{"formula": "YAlIrO6", "sg": "P-31c, trigonal", "case": "at 300 K", "xc": "r2SCAN meta-GGA", "ω at 50% κph accumulation [1/cm]": 71, "ω at 90% κph accumulation [1/cm]": 150}
{"formula": "KErTe2", "sg": "R-3m, rhombohedral", "xc": "r2SCAN+rVV10 shifted to the HSE06 gap", "ordinary refractive index at 589 nm": 2.82, "refractive index at 589 nm for light polarized along c": 2.54}
{"formula": "Zr2Pd4HgAu", "sg": "Cmmm", "xc": "DFT (PBEsol)", "V/N [Å³/atom]": 16.6}
{"formula": "C10H11CdNO8", "sg": "P-1, triclinic", "xc": "r2SCAN+rVV10 shifted to the HSE06 gap", "n(0)": 1.75, "ε_inf": 3.05, "n(589 nm)": 1.79, "long-wavelength birefringence": 0.265, "birefringence at 589 nm": 0.301, "reciprocal dispersive power": 22}
{"formula": "Ba2Pt4Ga3Si", "sg": "P-4m2", "xc": "r2SCAN meta-GGA", "occupation n_4p per Ga atom": 2.2, "DOS-weighted average of E − EF over occupied Ga 4p states [eV]": -3.32, "occupation n_3p per Si atom": 2.9, "DOS-weighted average of E − EF over occupied Si 3p states [eV]": -3.24}
{"formula": "cubic GeTe(110)/BAs(110) interface", "xc": "r2SCAN+rVV10", "work of separation [J/m^2]": 1.23, "shortest nearest-neighbor distance across the interface [Å]": 2.14, "interface dipole Δ [eV]": -0.69}
{"formula": "Hf", "sg": "Im-3m", "xc": "r2SCAN meta-GGA", "remark": "has imaginary modes", "maximum imaginary frequency in the phonon spectrum (given as negative) [1/cm]": -103, "maximum phonon wavenumber [1/cm]": 132}
{"formula": "SrMo2O4", "sg": "I41/amd, tetragonal", "xc": "r2SCAN meta-GGA", "lowest zone-center optical phonon frequency (negative if imaginary) [1/cm]": -116.3}
{"formula": "Ag3In4", "sg": "P6/mmm, hexagonal", "xc": "r2SCAN meta-GGA", "occupation n_4d per Ag atom": 9.8, "DOS-weighted average of E − EF over occupied Ag 4d states [eV]": -5.14, "occupation n_5s per In atom": 1.3, "DOS-weighted average of E − EF over occupied In 5s states [eV]": -5.12, "occupation n_5p per In atom": 2.0, "DOS-weighted average of E − EF over occupied In 5p states [eV]": -3.66}
{"formula": "PtGeSe4", "sg": "C2/m, monoclinic", "xc": "r2SCAN + SOC", "remark": "The undoped crystal's own electrons and holes change the coefficient by 10 μV/K or more up to 10¹⁸ per cm³ at 600 K and up to 10¹⁹ at 900 K, and the second set's often at heavier doping and lower temperature too. Those values hang on the gap, and on giving electrons and holes the same relaxation time. r2SCAN usually makes a gap too narrow. HSE06 gives these bands a gap of 0.94 eV", "intrinsic conductivity normalised by the relaxation time τ at 600 K [×10¹⁸ per Ω m s]": 0.016, "intrinsic conductivity normalised by the relaxation time τ at 900 K [×10¹⁸ per Ω m s]": 0.26}
{"formula": "GexSn1−xSe (x = 0.75)", "sg": "Pnma, orthorhombic", "case": "random solid solution", "xc": "HSE06 hybrid DFT", "conduction band edge near k = (0, 0.32, 0) relative to the VBM [eV]": 1.36, "conduction band edge near k = (0, 0, 0.16) relative to the VBM [eV]": 1.46, "conduction band edge near k = (0, 0.43, 0.1) relative to the VBM [eV]": 1.47, "conduction band edge near k = (0, 0.31, 0.23) relative to the VBM [eV]": 1.48, "conduction band edge near k = (0, 0.22, 0) relative to the VBM [eV]": 1.69}
{"formula": "CrReNi8", "sg": "P4/m, tetragonal", "xc": "BEEF-vdW", "heat of formation [eV atom⁻¹]": -0.01}
{"formula": "WMnIrRh", "sg": "I-4m2, tetragonal", "xc": "DFT (PBEsol)", "remark": "not the ground state", "lowest zone-center optical phonon frequency (negative if imaginary) [1/cm]": 145.7}
{"formula": "Rb2AgPdF6", "sg": "Fm-3m, cubic", "xc": "r2SCAN meta-GGA", "real part of the dielectric function at 633 nm": 3.1, "imaginary dielectric function ε2(633 nm)": 0.49}
{"formula": "Ti2Ni3", "sg": "C2/m, monoclinic", "xc": "HSE06 hybrid DFT", "theoretical band gap [eV]": 0.00}
{"formula": "wurtzite zinc oxide", "sg": "P63mc, hexagonal", "case": "substitutional Ag on the Zn site next to substitutional Al on the Zn site", "xc": "HSE06 hybrid DFT", "association energy for EF at the VBM (energy cost of separating the pair) [eV]": -0.08, "association energy for EF at midgap (energy cost of separating the pair) [eV]": 0.61, "association energy for EF at the CBM (energy cost of separating the pair) [eV]": 0.61, "association energy for neutral pair from neutral constituents (energy cost of separating the pair) [eV]": 2.01}
{"formula": "RuPt2Li", "sg": "P4/mmm", "xc": "DFT (PBEsol)", "lowest zone-center optical phonon frequency (negative if imaginary) [1/cm]": 93.83, "phonon-limited in-plane resistivity ρab at 300 K [uOhm cm]": 9.655, "c-axis ρe-ph at 300 K [uOhm cm]": 28.89, "electron-phonon coupling constant λ": 0.393, "electron mean free path λ (300 K) [nm]": 6.286}
{"formula": "SrAg2O2", "sg": "I41/amd, tetragonal", "xc": "HSE06 hybrid DFT", "theoretical band gap [eV]": 2.67}
{"formula": "FeCoP", "sg": "P-62m, hexagonal", "xc": "r2SCAN meta-GGA", "Fe magnetic moment [Bohr magnetons]": 1.06, "Co magnetic moment [Bohr magnetons]": 1.18}
{"formula": "ZrRu(110)/Cu2GeSe3(010) interface", "xc": "r2SCAN+rVV10", "shortest nearest-neighbor distance across the interface [Å]": 2.34, "interface dipole Δ [eV]": -0.36}
{"formula": "Y2SiSe", "sg": "Cmcm, orthorhombic", "xc": "r2SCAN+rVV10", "heat of formation [eV atom⁻¹]": -1.51}
{"formula": "Sb2O2S", "sg": "P21/m, monoclinic", "xc": "rVV10", "hole eff. mass (directional harmonic avg.) [m_e]": 3.812}
{"formula": "CaCuN", "sg": "P42/mmc, tetragonal", "case": "valence-band holes", "xc": "r2SCAN + SOC", "remark": "The undoped crystal's own electrons and holes change the coefficient by 10 μV/K or more up to 10¹⁹ per cm³ at 600 K and up to 10²⁰ at 900 K, and the second set's often at heavier doping and lower temperature too. Those values, of which some even have their sign reversed, hang on the gap, and on giving electrons and holes the same relaxation time. r2SCAN usually makes a gap too narrow. HSE06 gives these bands a gap of 1.36 eV", "600 K Seebeck coefficient when doped to 1e+18 carriers per cubic centimeter [uV/K]": -194, "600 K Seebeck coefficient when doped to 1e+19 carriers per cubic centimeter [uV/K]": 411, "600 K Seebeck coefficient when doped to 1e+20 carriers per cubic centimeter [uV/K]": 427, "600 K Seebeck coefficient when doped to 1e+21 carriers per cubic centimeter [uV/K]": 233}
{"formula": "scheelite-type YVO4", "sg": "I41/a", "case": "+2% uniaxial strain along [001]", "xc": "PET-OMat-S (machine-learned potential)", "V/N [Å³/atom]": 12.3, "experiment": "unstrained YVO4 (I41/amd): volume 13.28 Å³/atom (diffraction)"}